ScInSe₂ [R3m, #160] / DFT (r2SCAN) / a-axis length: 3.903 Å / c lattice constant: 23.32 Å / density: 5.146 g cm⁻³ / mean distance to the closest neighbouring atom: 2.854 Å
Cr₂Mn₃Al [P4/mmm, #123], P = 7.5 GPa / DFT (r2SCAN) / a-axis length: 2.782 Å / c lattice constant: 8.437 Å / density: 7.523 g cm⁻³ / mean distance to the closest neighbouring atom: 2.375 Å / minimum distance from Cr to its nearest neighbors: 2.330 Å / maximum distance from Cr to its first-shell neighbors: 2.429 Å
BeHg₄Se₃S₂ [Imm2, #44], P = 2 GPa / DFT (r2SCAN) / a-axis length: 4.002 Å / cell parameter along the b axis: 4.050 Å / c lattice constant: 30.33 Å / density: 7.517 g cm⁻³ / mean distance to the closest neighbouring atom: 2.486 Å / minimum distance from S to its nearest neighbors: 2.222 Å
CaCu5-type lanthanum pentanickel / hybrid DFT (HSE06) / a-axis length: 4.993 Å / c lattice constant: 4.086 Å; vs expt.: a = 5.017, c = 3.982 Å
Mg₃VO₄ [P2/c, #13], -2.4% equibiaxial strain in (100) / hybrid DFT (HSE06) / a-axis length: 5.237 Å / cell parameter along the b axis: 5.841 Å / c lattice constant: 5.028 Å / density: 4.282 g cm⁻³ / mean distance to the closest neighbouring atom: 2.063 Å / minimum distance from Mg to its nearest neighbors: 2.043 Å
orthorhombic diarsenic pentoxide / PBE+D3 / a-axis length: 4.684 Å / cell parameter along the b axis: 8.541 Å / c lattice constant: 8.753 Å; vs expt.: a = 4.626, b = 8.45, c = 8.646 Å (diffraction, on the paper's own axes)
Rh₂Sn₃ [P6₃/mmc, #194] / DFT (r2SCAN) / a-axis length: 4.189 Å / c lattice constant: 13.43 Å / density: 9.145 g cm⁻³ / mean distance to the closest neighbouring atom: 2.672 Å / minimum atomic pair distance r_min: 2.642 Å
chalcopyrite lithium indium telluride / vdW-DF3-opt2 / a-axis length: 6.467 Å / c lattice constant: 12.698 Å; vs expt.: a = 6.398, c = 12.46 Å (chalcopyrite)